First-principles data

In experiments on LuRbO2 (R-3m), the volume is 15.98 Å³/atom (diffraction). Within DFT (r2SCAN), LuRbO2 (lutetium rubidium oxide) [R-3m] is found to have a volume of 18.6 Å³ per atom.
Experimentally, CuSO4 (Pnma) has a static permittivity of 10.3 (293 K, anhydrous). Within BLYP, chalcocyanite (copper sulfate) is found to have a static dielectric constant of 12.1.